{"compound": "BaNb₂O₆", "space_group": "No. 55", "method": "r²SCAN", "isochoric heat capacity (50 K) [J/(mol K)]": 33.3, "isochoric heat capacity (100 K) [J/(mol K)]": 78.3, "isochoric heat capacity (200 K) [J/(mol K)]": 142.2, "isochoric heat capacity (298 K) [J/(mol K)]": 174.6, "isochoric heat capacity (600 K) [J/(mol K)]": 208.8, "isochoric heat capacity (1000 K) [J/(mol K)]": 218.7}
{"compound": "NiIn4Ag", "space_group": "P4/mmm", "method": "PBEsol+DMFT", "electronic heat capacity coefficient γ [mJ/(mol K²)]": 5.814}
{"compound": "CaO₅Te₂", "space_group": "No. 14", "method": "r²SCAN", "isochoric heat capacity (50 K) [J/(mol K)]": 36.8, "isochoric heat capacity (100 K) [J/(mol K)]": 77.6, "isochoric heat capacity (200 K) [J/(mol K)]": 129.6, "isochoric heat capacity (298 K) [J/(mol K)]": 156.8, "isochoric heat capacity (600 K) [J/(mol K)]": 185.6, "isochoric heat capacity (1000 K) [J/(mol K)]": 194.4}
{"compound": "Na4Mn2O5", "space_group": "Fddd", "method": "r2SCAN+U", "vibrational entropy (50 K) [J/(mol K)]": 7, "vibrational entropy (100 K) [J/(mol K)]": 41, "vibrational entropy (200 K) [J/(mol K)]": 134, "vibrational entropy (298 K) [J/(mol K)]": 214, "vibrational entropy (600 K) [J/(mol K)]": 385, "vibrational entropy (1000 K) [J/(mol K)]": 520}
{"compound": "phase II CsNO₃", "method": "r²SCAN", "isochoric heat capacity (50 K) [J/(mol K)]": 44.0, "isochoric heat capacity (100 K) [J/(mol K)]": 64.0, "isochoric heat capacity (200 K) [J/(mol K)]": 75.5, "isochoric heat capacity (298 K) [J/(mol K)]": 84.5, "isochoric heat capacity (600 K) [J/(mol K)]": 105.5, "isochoric heat capacity (1000 K) [J/(mol K)]": 116.0}
{"compound": "Cr₃Hf₂Ir", "space_group": "No. 194", "method": "r²SCAN", "energy above hull [meV/atom]": 106, "cohesive energy [eV/atom]": 5.35, "states at Fermi level [per eV per atom]": 0.70, "unenhanced Sommerfeld coefficient [mJ/(mol K²)]": 9.84, "density [g/cm³]": 12.35, "formation energy with spin-orbit coupling [eV/atom]": -0.310}
{"compound": "GeNi₃Se₂", "space_group": "No. 194", "method": "PBEsol+DMFT", "electronic heat capacity coefficient γ [mJ/(mol K²)]": 16.014}
{"compound": "CuGeNb", "space_group": "No. 62", "method": "r²SCAN", "energy above hull [meV/atom]": 15, "cohesive energy [eV/atom]": 5.06, "states at Fermi level [per eV per atom]": 0.10, "unenhanced Sommerfeld coefficient [mJ/(mol K²)]": 0.66, "density [g/cm³]": 8.61}
{"compound": "CuGa₂Ti₂", "space_group": "No. 127", "method": "r²SCAN", "energy above hull [meV/atom]": 66, "cohesive energy [eV/atom]": 4.16, "states at Fermi level [per eV per atom]": 0.43, "unenhanced Sommerfeld coefficient [mJ/(mol K²)]": 5.00, "density [g/cm³]": 6.50}
{"compound": "MnSn₂", "space_group": "No. 70", "method": "r²SCAN", "energy above hull [meV/atom]": 56, "cohesive energy [eV/atom]": 3.23, "states at Fermi level [per eV per atom]": 0.47, "unenhanced Sommerfeld coefficient [mJ/(mol K²)]": 3.36, "density [g/cm³]": 7.75, "formation energy with spin-orbit coupling [eV/atom]": 0.025, "experiment": "MnSn2 (tetragonal, I4/mcm): formation enthalpy -27.4 kJ/mol, or -0.0947 eV/atom (298 K)"}
{"compound": "Mg2Ag6Sn", "space_group": "C2/m", "method": "r²SCAN", "energy above hull [meV/atom]": 18, "cohesive energy [eV/atom]": 2.75, "states at Fermi level [per eV per atom]": 0.25, "unenhanced Sommerfeld coefficient [mJ/(mol K²)]": 5.31, "density [g/cm³]": 8.25, "formation energy with spin-orbit coupling [eV/atom]": -0.098}
{"compound": "6H-Ba₃O₉Sb₂Zn", "method": "r²SCAN", "volume at 300 K [Å³/atom]": 14.61, "density at 300 K [g/cm³]": 6.55, "static bulk modulus [GPa]": 115, "bulk modulus at 0 K [GPa]": 112, "bulk modulus at 300 K [GPa]": 108, "heat capacity at constant pressure at 300 K [J/(mol K)]": 314, "experiment": "volume 14.29 Å³/atom (diffraction)"}
{"compound": "Al₃Pt₂Rh", "space_group": "No. 123", "method": "PBEsol+DMFT", "electronic heat capacity coefficient γ [mJ/(mol K²)]": 6.066}
{"compound": "AtEuF₅Pb₂", "space_group": "No. 129", "method": "r²SCAN", "energy above hull [meV/atom]": 83, "states at Fermi level [per eV per atom]": 0.15, "unenhanced Sommerfeld coefficient [mJ/(mol K²)]": 3.24, "density [g/cm³]": 8.12, "formation energy with spin-orbit coupling [eV/atom]": -2.630}
{"compound": "In₃PdPt₂Ti₃", "space_group": "No. 174", "method": "PBEsol+DMFT", "electronic heat capacity coefficient γ [mJ/(mol K²)]": 28.584}
{"compound": "CoPdRhS₄", "space_group": "No. 74", "method": "r²SCAN", "energy above hull [meV/atom]": 45, "cohesive energy [eV/atom]": 4.23, "states at Fermi level [per eV per atom]": 0.50, "unenhanced Sommerfeld coefficient [mJ/(mol K²)]": 8.19, "density [g/cm³]": 5.72}
{"compound": "WRh2Ir", "space_group": "Cmcm", "method": "r²SCAN", "energy above hull [meV/atom]": 3, "cohesive energy [eV/atom]": 6.81, "states at Fermi level [per eV per atom]": 0.68, "unenhanced Sommerfeld coefficient [mJ/(mol K²)]": 6.44, "density [g/cm³]": 17.04, "formation energy with spin-orbit coupling [eV/atom]": -0.312}
{"compound": "Fe2AlS2", "space_group": "I4/mmm", "method": "PBEsol+DMFT", "electronic heat capacity coefficient γ [mJ/(mol K²)]": 4.390}
{"compound": "CaRuIrSi2", "space_group": "I-4m2", "system": "(100) surface, 4.1 Å film", "method": "PBEsol+DMFT", "electronic heat capacity coefficient γ [mJ/(mol K²)]": 10.020}
{"compound": "N₂OTi₆", "space_group": "No. 162", "system": "(101̄0) surface plane, 4.5-Å-thick slab", "method": "PBEsol+DMFT", "electronic heat capacity coefficient γ [mJ/(mol K²)]": 15.570}
{"compound": "Ga₃Hf₃NiRh₂", "space_group": "No. 189", "method": "r²SCAN", "energy above hull [meV/atom]": 0.0, "cohesive energy [eV/atom]": 5.61, "states at Fermi level [per eV per atom]": 0.40, "unenhanced Sommerfeld coefficient [mJ/(mol K²)]": 8.46, "density [g/cm³]": 11.57, "formation energy with spin-orbit coupling [eV/atom]": -0.816}
{"compound": "NNi₈", "space_group": "No. 225", "system": "uniaxial [001] strain of +0.5%", "method": "PBEsol+DMFT", "electronic heat capacity coefficient γ [mJ/(mol K²)]": 86.598}
{"compound": "Ga₂Ni₇Y₃", "space_group": "No. 166", "method": "r²SCAN", "energy above hull [meV/atom]": 24, "cohesive energy [eV/atom]": 4.69, "states at Fermi level [per eV per atom]": 0.62, "unenhanced Sommerfeld coefficient [mJ/(mol K²)]": 17.4, "density [g/cm³]": 7.61}
{"compound": "SrPd5Si2", "space_group": "Immm", "method": "r²SCAN", "energy above hull [meV/atom]": 2, "cohesive energy [eV/atom]": 4.69, "states at Fermi level [per eV per atom]": 0.38, "unenhanced Sommerfeld coefficient [mJ/(mol K²)]": 7.20, "density [g/cm³]": 8.15}